First-principles data

When Ca2 F2 O2 (C2/m) is calculated with HSE, the ε_inf is 2.47, the refr. index is 1.57, the linear birefringence is 0.081, the below-bandgap Fresnel reflectance is 0.049 and the αel is 6.14 Å³ per formula unit. When Ba2 Ca1 N4 W1 (Fddd) is calculated with HSE, the ε_inf is 5.30, the refr. index is 2.30, the linear birefringence is 0.066, the below-bandgap Fresnel reflectance is 0.156 and the αel is 20.5 Å³ per formula unit. We ran HSE on Bi1 La1 Se3 (P2_1/m) and found that its ε_inf is 10.6, its refr. index is 3.26, its linear birefringence is 0.246, its below-bandgap Fresnel reflectance is 0.281 and its αel is 26.6 Å³ per formula unit. We ran r2SCAN and HSE06 on F8 Mg1 Pd2 (C2/m) and found that its ε_inf is 3.18, its ionic dielectric constant is 3.02, its refr. index is 1.78, its linear birefringence is 0.279, its below-bandgap Fresnel reflectance is 0.079 and its αel is 13.6 Å³ per formula unit. When perovskite KMgF3 (Pm-3m) is calculated with RPBE, the ε_inf is 2.02. As measured, KMgF3 (Pm-3m) has an electronic permittivity of 1.85 (single crystal, infrared reflectivity at room temperature). We ran HSE on AuGaCr4S8 (F-43m) and found that its ε_inf is 8.68, its refr. index is 2.95, its linear birefringence is 0.000, its below-bandgap Fresnel reflectance is 0.243 and its αel is 43.8 Å³ per formula unit. When lanthanum scandium oxide (R-3c) is calculated with r²SCAN (remark: has imaginary modes), the ε_inf is 4.67, the refr. index is 2.16, the linear birefringence is 0.099, the below-bandgap Fresnel reflectance is 0.135, the αel is 8.73 Å³ per formula unit and the maximum polar LO phonon wavenumber is 675 1/cm. Measurements on LaScO3 (Pnma) find a refractive index of 2.11 (film, ellipsometry at 400 nm). When Ba2 O8 Se3 (P-1) is calculated with r²SCAN (remark: has imaginary modes), the ε_inf is 2.95, the refr. index is 1.72, the linear birefringence is 0.144, the below-bandgap Fresnel reflectance is 0.070, the αel is 23.5 Å³ per formula unit and the maximum polar LO phonon wavenumber is 876 1/cm. We ran HSE on Cr1 Fe3 O8 Zn2 (R-3m) and found that its ε_inf is 4.65, its refr. index is 2.16, its linear birefringence is 0.013, its below-bandgap Fresnel reflectance is 0.134 and its αel is 19.5 Å³ per formula unit. When lithium chromium diphosphate (P2_1) is calculated with r2SCAN+U and HSE06, the ε_inf is 2.82, the ionic dielectric constant is 3.37, the refr. index is 1.68, the linear birefringence is 0.050, the below-bandgap Fresnel reflectance is 0.064 and the αel is 11.3 Å³ per formula unit. When CuPS4 (C2/c) is calculated with r2SCAN and r2SCAN+rVV10, the ε_inf is 6.42, the ionic dielectric constant is 1.71, the refr. index is 2.53, the linear birefringence is 1.065, the below-bandgap Fresnel reflectance is 0.188 and the αel is 22.2 Å³ per formula unit. We ran r²SCAN on Nb2 Pd1 Ru1 Sn2 (I-42d) and found that its ε_inf is 24.0, its ionic dielectric constant is 11.0, its refr. index is 4.90, its linear birefringence is 0.002, its below-bandgap Fresnel reflectance is 0.437 and its αel is 25.1 Å³ per formula unit. When CaY2F8 (Fmm2) is calculated with r²SCAN, the ε_inf is 2.23, the ionic dielectric constant is 6.03, the refr. index is 1.49, the linear birefringence is 0.030, the below-bandgap Fresnel reflectance is 0.039 and the αel is 11.1 Å³ per formula unit. When Ga1 Mn1 S7 Sm3 (P6_3) is calculated with r2SCAN and HSE06, the ε_inf is 6.50, the ionic dielectric constant is 9.86, the refr. index is 2.55, the linear birefringence is 0.042, the below-bandgap Fresnel reflectance is 0.191 and the αel is 40.1 Å³ per formula unit. We ran r²SCAN on As2 Ca1 O8 Zr1 (I-4m2) and found that its ε_inf is 3.63, its ionic dielectric constant is 7.85, its refr. index is 1.91, its linear birefringence is 0.160, its below-bandgap Fresnel reflectance is 0.097 and its αel is 16.6 Å³ per formula unit. When Ag5ScF8 (C2) is calculated with r²SCAN, the ε_inf is 3.18, the refr. index is 1.78, the linear birefringence is 0.067, the below-bandgap Fresnel reflectance is 0.079, the αel is 20.6 Å³ per formula unit and the maximum polar LO phonon wavenumber is 508 1/cm. We ran r²SCAN on Ta2O5 (Cm) and found that its ε_inf is 4.83, its ionic dielectric constant is 23.8, its refr. index is 2.20, its linear birefringence is 0.197, its below-bandgap Fresnel reflectance is 0.140 and its αel is 12.0 Å³ per formula unit. In experiments on Ta2O5 (phase not stated), the electronic permittivity is 4.8 and the refractive index is 2.28 (at 400 nm). When F5 Ge2 O1 (C2/m) is calculated with HSE, the ε_inf is 2.72, the refr. index is 1.65, the linear birefringence is 0.050, the below-bandgap Fresnel reflectance is 0.060 and the αel is 7.92 Å³ per formula unit. When Ba3SrF8 (I4/mmm) is calculated with r²SCAN, the ε_inf is 2.25, the ionic dielectric constant is 5.28, the refr. index is 1.50, the linear birefringence is 0.000, the below-bandgap Fresnel reflectance is 0.040 and the αel is 15.9 Å³ per formula unit. When LiBiS2 (I41/amd) is calculated with r²SCAN, the ε_inf is 15.30, the min. optical phonon freq. (Γ point) is -22 1/cm and the frequency of the highest optical mode at the Γ point (LO–TO splitting included) is 299 1/cm. When BaZnIrO5 (C2/c) is calculated with r2SCAN and HSE06, the ε_inf is 6.84, the ionic dielectric constant is 15.7, the refr. index is 2.61, the linear birefringence is 0.347, the below-bandgap Fresnel reflectance is 0.200 and the αel is 17.6 Å³ per formula unit. When Fe1 Li1 O10 Se4 (Pnc2) is calculated with r2SCAN+U and HSE06, the ε_inf is 3.90, the ionic dielectric constant is 8.48, the refr. index is 1.97, the linear birefringence is 0.059, the below-bandgap Fresnel reflectance is 0.107 and the αel is 24.7 Å³ per formula unit. We ran r²SCAN on yttrium orthoscandate (P6_3/mmc) and found that its ε_inf is 3.95, its ionic dielectric constant is 16.1, its refr. index is 1.99, its linear birefringence is 0.012, its below-bandgap Fresnel reflectance is 0.109 and its αel is 7.99 Å³ per formula unit. We ran r²SCAN on silver hexafluorotantalate (P-31c) and found that its ε_inf is 2.31, its ionic dielectric constant is 3.63, its refr. index is 1.52, its linear birefringence is 0.037, its below-bandgap Fresnel reflectance is 0.043 and its αel is 9.51 Å³ per formula unit. When MnGeF4 (Pmn21) is calculated with r2SCAN+U and HSE06 (remark: has imaginary modes), the ε_inf is 2.50, the refr. index is 1.58, the linear birefringence is 0.010, the below-bandgap Fresnel reflectance is 0.051, the αel is 7.08 Å³ per formula unit and the maximum polar LO phonon wavenumber is 586 1/cm. When Na5PuO6 (C2/m) is calculated with HSE, the ε_inf is 3.10, the refr. index is 1.76, the linear birefringence is 0.027, the below-bandgap Fresnel reflectance is 0.076 and the αel is 15.0 Å³ per formula unit. When K4 La1 Np3 S8 (R-3m) is calculated with r2SCAN+rVV10 shifted to the HSE06 gap, the ε_inf is 5.53. When Mn1 S6 Ta2 (P-1) is calculated with HSE, the ε_inf is 8.70, the refr. index is 2.95, the linear birefringence is 1.232, the below-bandgap Fresnel reflectance is 0.244 and the αel is 32.7 Å³ per formula unit. We ran r²SCAN on Al1 B2 Li1 O5 (C2/c) and found that its ε_inf is 2.34, its ionic dielectric constant is 2.32, its refr. index is 1.53, its linear birefringence is 0.070, its below-bandgap Fresnel reflectance is 0.044 and its αel is 7.44 Å³ per formula unit. When F6 Mg2 Mn1 (P-31m) is calculated with HSE06, on the structure from r2SCAN+U, the ε_inf is 2.05. When F1 Np1 O4 P1 (P2_1/c) is calculated with HSE, the ε_inf is 3.22, the refr. index is 1.80, the linear birefringence is 0.083, the below-bandgap Fresnel reflectance is 0.081 and the αel is 9.67 Å³ per formula unit. When As1 Au2 Ba4 P1 (P2/m) is calculated with r2SCAN and r2SCAN+rVV10, the ε_inf is 9.95, the ionic dielectric constant is 6.96, the refr. index is 3.15, the linear birefringence is 0.134, the below-bandgap Fresnel reflectance is 0.269 and the αel is 52.0 Å³ per formula unit.